BaGe7P12 [R-3, No. 148], T/K = 600
functional: r²SCAN
cubic anharmonic force as a percentage of the harmonic force at classical thermal displacements: 22
percent of heat-carrying phonon scattering due to four-phonon processes: 15
coherence contribution to lattice thermal conductivity in percent: 10

CaIrGa3 [I4mm, No. 107]
functional: r²SCAN
density of states at the Fermi energy including spin-orbit interaction: 0.46 per eV per atom

zirconia(100) [P42/nmc] covered by HgCdTe2(112) [P-4m2] [zincblende (110)]
functional: r2SCAN+rVV10
W_sep: 0.47 J/m^2
minimum atom–atom distance between film and substrate: 2.27 Å
interfacial dipole: 1.12 eV

Rh5ZnIn4 [P4/mmm]
functional: r²SCAN
bare intraband plasma frequency ħω_p: 4.45 eV
minimum principal-axis bare plasma energy ħω_p,min: 4.09 eV
lowest bulk plasmon energy: 12.83 eV
localized surface plasmon resonance quality factor −ε_1/ε_2 at 633 nm: 0.01
total solar absorptance of an opaque surface: 46 %
T_vis of a 10 nm film: 28 %

beta′-molybdic oxide, n-type conduction
functional: r2SCAN with spin–orbit coupling
peak τ-scaled power factor σS²/τ at 300 K: 14 ×10¹⁰ W/(m K² s)
peak τ-scaled power factor σS²/τ at 600 K: 30 ×10¹⁰ W/(m K² s)
peak τ-scaled power factor σS²/τ at 900 K: 48 ×10¹⁰ W/(m K² s)

Ba2SnSbO6 [P4/mmm]
functional: r2SCAN+rVV10
polarization contrast in reflectance at 633 nm: 32 points
⟨ε_2^inter⟩ (λ = 800–2500 nm): 0.0
mean absorption cross section per unit volume of a small sphere in water at wavelengths from 700 to 1350 nm: 26.5 μm² per μm³
mean absorption cross section per unit volume of a small sphere in water at wavelengths from 400 to 700 nm: 8.3 μm² per μm³

KTlS4 [P1, No. 1]
functional: r2SCAN+rVV10 shifted to the HSE06 gap
computed E_onset − E_g: 0.08 eV
direct optical absorption coefficient α at λ = 589 nm: 8.6 per μm
ideal solar cell efficiency for a 0.5 μm thick absorber with direct absorption only: 28.8 %

AlS (aluminum monosulfide) [R-3m, No. 166]
functional: HSE06+D3
ΔE_f: -1.0 eV atom⁻¹

MgZr6Zn5 [Immm, No. 71]
functional: r²SCAN
C_abs/V of a small sphere in water (400–700 nm): 13 μm²/μm³
C_abs/V of a small sphere in water (700–1350 nm): 4.5 μm²/μm³

Pa-3 CuS2(100) on P63mc InN(10-10)
functional: r2SCAN+rVV10
minimum atom–atom distance between film and substrate: 1.69 Å
interfacial dipole: 0.764 eV

RhIn6Ge2 [P-62m, No. 189]
functional: r²SCAN
EFG V_zz (Rh): 3.32 ×10²¹ V/m²
Rh quadrupolar asymmetry parameter η_Q: 0.00
EFG V_zz (Ge): 3.00 ×10²¹ V/m²
Ge quadrupolar asymmetry parameter η_Q: 0.00
magnitude of e²qQ/h at the Ge site: 14.2 MHz
maximum germanium nuclear quadrupole resonance (NQR) frequency: 2.37 MHz

BaSn2F11 [Cmmm, No. 65]
functional: r²SCAN
net spin magnetic moment including spin–orbit interaction: 1.00 μB per formula unit

LiNb3O8 (lithium triniobate) [Cm, No. 8], P = 2 GPa
functional: optB88-vdW
computed band-gap energy: 2.3 eV
measured: LiNb3O8 (P21/c) at ambient pressure: band gap = 3.89 eV (powder, optical absorption edge)

ScAlCO [P63mc, No. 186]
functional: r²SCAN
per-axis u_rms of C at T = 0 K: 5.1 pm
per-axis u_rms of C at T = 300 K: 6.1 pm
per-axis u_rms of O at T = 0 K: 5.2 pm
per-axis u_rms of O at T = 300 K: 6.6 pm
per-axis u_rms of Al at T = 0 K: 4.3 pm
per-axis u_rms of Al at T = 300 K: 5.8 pm

Cs2HgH2Br6 [C2/m, No. 12]
functional: r2SCAN+rVV10
magnitude of e²qQ/h at the H site: 0.116 MHz
maximum hydrogen nuclear quadrupole resonance (NQR) frequency: 0.088 MHz

alunite (KAl3(SO4)2(OH)6)
functional: MS2
atomic volume: 9 Å³ per atom
measured: volume = 9.42 Å³/atom (diffraction)

HfTaC2 [R-3m, No. 166]
functional: r²SCAN
shear modulus of elasticity: 220 GPa
elastic modulus (E): 528 GPa
measured: HfTaC2 (alloy, Fm-3m): Young's modulus = 523.8 GPa

Mg2CdZn2Te5 [I-4m2, No. 119]
functional: r2SCAN with spin–orbit coupling
intrinsic a-axis conductivity per unit relaxation time (σ_a/τ) at T = 900 K: 0.00012 ×10¹⁸ per Ω m s
intrinsic c-axis conductivity normalised by the relaxation time τ at 900 K: 8.1e-05 ×10¹⁸ per Ω m s

PrNiIn [P-62m]
functional: r²SCAN
EFG V_zz (In): 1.67 ×10²¹ V/m²
In quadrupolar asymmetry parameter η_Q: 0.82
magnitude of e²qQ/h at the In site: 31.2 MHz
maximum indium nuclear quadrupole resonance (NQR) frequency: 4.90 MHz

RbTaF3 [Pm-3m]
functional: GGA-PBEsol
lowest Γ-point phonon frequency excluding acoustic modes (imaginary reported as negative): 70.97 cm-1

Zr3Ir2RhAl3 [P-62m]
functional: PET-MAD-S 1.6 (machine-learned potential)
ΔE_f: -1.0 eV atom⁻¹

La4Cu4O4SeS3 [P4mm]
functional: r²SCAN
single-axis rms displacement u_rms (La, 298 K): 0.074 Å
single-axis rms displacement u_rms (Cu, 298 K): 0.141 Å
single-axis rms displacement u_rms (O, 298 K): 0.083 Å
single-axis rms displacement u_rms (Se, 298 K): 0.092 Å
single-axis rms displacement u_rms (S, 298 K): 0.096 Å

(211) WRe surface [Fd-3m, No. 227]
functional: r²SCAN
specific surface energy: 3.4 J/m^2

YNiHgGe2 [I-4m2], +0.75% biaxial strain in the (001) plane
functional: HISS
atomic volume: 18 Å³ per atom